First-principles data

crystal; space group; system; functional; calculated VBM–CBM gap [eV]; experiment
rhombohedral Al4C3; -; -; mBJ; 2.01; band gap 2.0 eV (approximate value)
Cs2PdPb6; P-62m, #189; -; r2SCAN+rVV10; 0.00; -
TiAgAl2; P3m1, #156; -; TPSS; 0.00; -
TiTaCu2; Fm-3m; -; WC; 0.00; -
petedunnite (CaZnSi2O6); C2/c, #15; -; r2SCAN; 4.98; -
K4NaTe3; I4/m, #87; -; r2SCAN+rVV10; 0.37; -
Mo6Cu7; R-3m; +3% biaxial strain in the (0001) plane; LDA; 0.00; -
Ba2CuAsF2; P6_3/mmc, #194; -; HSE06; 1.54; -
NaBF4; P6222; -; HSE06; 10.11; -
Na2ReNCl4; Imm2, #44; -; rev-vdW-DF2; 0.72; -
NaYS2; R-3m, #166; at 1 GPa; SCAN; 2.67; NaYS2 (R-3m): band gap 4.01 eV (doped, band edge in photoluminescence excitation)
SnAsI; P3m1, #156; -; HSE06; 1.32; -
(001) NaLiV2O6 surface; C2/c, #15; 5.4 Å film; PBEsol; 3.18; -
H2S; Fmm2, #42; -; HSE06; 4.75; -
Tl2Ti4O9; C2/m, #12; -; r2SCAN; 3.10; -
NiAl2; P-3m1, #164; -; r2SCAN; 0.00; -
CsBr2F; P4/mmm, #123; -; HSE06@PBE; 3.08; -
NbTcRhGa; F-43m, #216; -; r2SCAN; 0.00; -
EuPt2As2; P4/nmm, #129; -; r2SCAN; 0.00; -
Mg2SiO4; Fd-3m; -; LDA; 4.99; Mg2SiO4 (forsterite, Pnma): band gap 8.8 eV (298 K, approximate value)
(100) monoclinic Y2O3 surface; -; 4.5 Å film; r2SCAN; 3.60; bulk Y2O3 (cubic, Ia-3): band gap 5.6 eV
LaMgPtIn3; Cmcm; -; r2SCAN; 0.00; -
K4ZnP2; R-3m, #166; -; HSE06@PBE; 1.68; -
GaAlN2; P3m1; +2.4% biaxial strain in the (0001) plane; PBEsol; 2.51; -